DFT results

| Compound | Space group | Functional | Result | measured |
|---|---|---|---|---|
| B2 NiIn | - | r2SCAN meta-GGA | mean linear thermal expansivity at 300 K 17.32 ppm/°C; mode-averaged Grüneisen parameter at T = 300 K 2.659; heat capacity at constant pressure (300 K) 50.76 J/(mol K); S_298.15 77.82 J/(mol K) | - |
| CuAg2VTe4 | P-42m | r2SCAN meta-GGA | mean linear thermal expansivity at 300 K 13.39 ppm/°C; mode-averaged Grüneisen parameter at T = 300 K 0.728; heat capacity at constant pressure (300 K) 193.20 J/(mol K); S_298.15 337.52 J/(mol K) | - |
| NaCl-type ScP | - | PET-OMAD-S (machine-learned potential) | mean linear thermal expansivity at 300 K 11.67 ppm/°C; mode-averaged Grüneisen parameter at T = 300 K 1.709; heat capacity at constant pressure (300 K) 44.88 J/(mol K); S_298.15 46.30 J/(mol K) | - |
| Zr₂HfGeO₈ | No. 82 | DFT (PBEsol) | mean linear thermal expansivity at 300 K 6.165 ppm/°C; mode-averaged Grüneisen parameter at T = 300 K 1.409; heat capacity at constant pressure (300 K) 223.9 J/(mol K); S_298.15 209.6 J/(mol K) | - |
| GaP | No. 136 | r2SCAN meta-GGA | mean linear thermal expansivity at 300 K 4.658 ppm/°C; mode-averaged Grüneisen parameter at T = 300 K 0.655; heat capacity at constant pressure (300 K) 43.76 J/(mol K); S_298.15 52.38 J/(mol K) | GaP (F-43m): Grüneisen parameter 0.76 (high-temperature value, thermal expansion), heat capacity 43.87 J/(mol K) (298 K), standard entropy 12.5 cal/(mol K) (298 K); GaP (cubic, F-43m): linear thermal expansion coefficient 5.3 10⁻⁶/K |
| galena (PbS) | No. 225 | PET-OMAD-S (machine-learned potential) | mean linear thermal expansivity at 300 K 22.42 ppm/°C; mode-averaged Grüneisen parameter at T = 300 K 2.290; heat capacity at constant pressure (300 K) 50.68 J/(mol K); S_298.15 92.40 J/(mol K) | linear thermal expansion coefficient 20.3 10⁻⁶/K (cubic), Grüneisen parameter 2 (NaCl type), heat capacity 49.6 J/(mol K) (galena, 273 K), standard entropy 91.3 J/(mol K) (cubic, 298 K) |
| CrNb | No. 221 | DFT-LDA | mean linear thermal expansivity at 300 K 6.523 ppm/°C; mode-averaged Grüneisen parameter at T = 300 K 1.702; heat capacity at constant pressure (300 K) 47.28 J/(mol K); S_298.15 55.08 J/(mol K) | - |
| AgAl | Pmma | PET-OMAD-S (machine-learned potential) | mean linear thermal expansivity at 300 K 21.53 ppm/°C; mode-averaged Grüneisen parameter at T = 300 K 2.648; heat capacity at constant pressure (300 K) 49.48 J/(mol K); S_298.15 71.70 J/(mol K) | - |
| HfTiO₄ | No. 141 | DFT (PBEsol) | mean linear thermal expansivity at 300 K 3.178 ppm/°C; mode-averaged Grüneisen parameter at T = 300 K 0.767; heat capacity at constant pressure (300 K) 113.04 J/(mol K); S_298.15 122.04 J/(mol K) | - |
| MgBe3O4 | Cm | r2SCAN meta-GGA | mean linear thermal expansivity at 300 K 5.785 ppm/°C; mode-averaged Grüneisen parameter at T = 300 K 1.057; heat capacity at constant pressure (300 K) 119.20 J/(mol K); S_298.15 78.120 J/(mol K) | - |
| ilmenite-type MgGeO3 | R-3 | PET-OMAD-S (machine-learned potential) | mean linear thermal expansivity at 300 K 7.323 ppm/°C; linear thermal expansivity normal to the c-axis at 300 K 7.522 ppm/°C; linear expansion coefficient α∥c at 300 K 6.926 ppm/°C; mode-averaged Grüneisen parameter at T = 300 K 1.231; heat capacity at constant pressure (300 K) 90.75 J/(mol K); S_298.15 72.25 J/(mol K) | linear thermal expansion coefficient 7.77 10⁻⁶/K (333 K, X-ray powder diffraction), linear thermal expansion coefficient 6.84 10⁻⁶/K (in the basal plane, 315 K, X-ray powder diffraction); MgGeO3 (phase not stated): standard entropy 70.5 J/(mol K) (298 K) |
| SrPb3S4 | Pm-3m | DFT (PBEsol) | mean linear thermal expansivity at 300 K 20.04 ppm/°C; mode-averaged Grüneisen parameter at T = 300 K 2.310; heat capacity at constant pressure (300 K) 200.32 J/(mol K); S_298.15 338.96 J/(mol K) | - |
| sphalerite-type CdTe | - | DFT (PBEsol) | mean linear thermal expansivity at 300 K 5.282 ppm/°C; mode-averaged Grüneisen parameter at T = 300 K 0.559; heat capacity at constant pressure (300 K) 48.82 J/(mol K); S_298.15 95.02 J/(mol K) | linear thermal expansion coefficient 4.9 10⁻⁶/K (300 K), Grüneisen parameter -0.85 (limit T to 0 K, from thermal data), heat capacity 49.2 J/(mol K) (cubic, 300 K), standard entropy 100.4 J/(mol K) (298 K) |
| Ca₂WSeO₈ | No. 82 | PET-OMAD-S (machine-learned potential) | mean linear thermal expansivity at 300 K 15.07 ppm/°C; mode-averaged Grüneisen parameter at T = 300 K 1.528; heat capacity at constant pressure (300 K) 229.3 J/(mol K); S_298.15 242.8 J/(mol K) | - |
| Nb₆IrRh | No. 200 | DFT (PBEsol) | mean linear thermal expansivity at 300 K 5.559 ppm/°C; mode-averaged Grüneisen parameter at T = 300 K 1.589; heat capacity at constant pressure (300 K) 194.80 J/(mol K); S_298.15 266.72 J/(mol K) | - |
| Y2AgAu | Fm-3m | DFT (PBEsol) | mean linear thermal expansivity at 300 K 13.53 ppm/°C; mode-averaged Grüneisen parameter at T = 300 K 1.913; heat capacity at constant pressure (300 K) 102.04 J/(mol K); S_298.15 195.88 J/(mol K) | - |
| Mg₂Ge₂As₃P | No. 5 | DFT (PBEsol) | mean linear thermal expansivity at 300 K 3.521 ppm/°C; mode-averaged Grüneisen parameter at T = 300 K 0.397; heat capacity at constant pressure (300 K) 182.40 J/(mol K); S_298.15 252.72 J/(mol K) | - |
| chalcopyrite LiGaTe₂ | - | DFT (PBEsol) | mean linear thermal expansivity at 300 K 9.252 ppm/°C; mode-averaged Grüneisen parameter at T = 300 K 0.620; heat capacity at constant pressure (300 K) 93.48 J/(mol K); S_298.15 154.04 J/(mol K) | linear thermal expansion coefficient 9.8 10⁻⁶/K (chalcopyrite, 303 to 563 K, variable-temperature powder XRD) |
| B3 ZnO | - | PET-OMAD-S (machine-learned potential) | mean linear thermal expansivity at 300 K 3.366 ppm/°C; mode-averaged Grüneisen parameter at T = 300 K 0.509; heat capacity at constant pressure (300 K) 40.44 J/(mol K); S_298.15 45.76 J/(mol K) | ZnO (P63mc): Grüneisen parameter 0.81, standard entropy 43.64 J/(mol K) (single crystal, 298.15 K, calorimetry); ZnO (zincite, P63mc): linear thermal expansion coefficient 4 10⁻⁶/K, heat capacity 40.25 J/(mol K) (298 K) |
| VS | No. 187 | r2SCAN meta-GGA | mean linear thermal expansivity at 300 K 8.622 ppm/°C; mode-averaged Grüneisen parameter at T = 300 K 1.677; heat capacity at constant pressure (300 K) 43.46 J/(mol K); S_298.15 39.62 J/(mol K) | VS (B8, P63/mmc): standard entropy 60.7 J/(mol K) (298 K) |
| MoAs | P-6m2 | DFT (PBEsol) | mean linear thermal expansivity at 300 K 6.157 ppm/°C; mode-averaged Grüneisen parameter at T = 300 K 1.510; heat capacity at constant pressure (300 K) 46.48 J/(mol K); S_298.15 54.02 J/(mol K) | - |
| TiNb₂Ir₉ | No. 164 | PET-OMAD-S (machine-learned potential) | mean linear thermal expansivity at 300 K 6.954 ppm/°C; mode-averaged Grüneisen parameter at T = 300 K 2.249; heat capacity at constant pressure (300 K) 288.8 J/(mol K); S_298.15 401.8 J/(mol K) | - |
| rock-salt TlCl | No. 225 | DFT-LDA | mean linear thermal expansivity at 300 K 25.18 ppm/°C; mode-averaged Grüneisen parameter at T = 300 K 1.637; heat capacity at constant pressure (300 K) 50.96 J/(mol K); S_298.15 107.54 J/(mol K) | TlCl (CsCl type, Pm-3m): Grüneisen parameter 2.421 (298 K); TlCl (Pm-3m): linear thermal expansion coefficient 54.57 10⁻⁶/K (99.999% purity), heat capacity 52.2 J/(mol K) (273 K), standard entropy 111.2 J/(mol K) (298 K) |
| K₂Li₂SeS | No. 74 | PET-OMAD-S (machine-learned potential) | mean linear thermal expansivity at 300 K 28.45 ppm/°C; mode-averaged Grüneisen parameter at T = 300 K 1.319; heat capacity at constant pressure (300 K) 142.20 J/(mol K); S_298.15 192.66 J/(mol K) | - |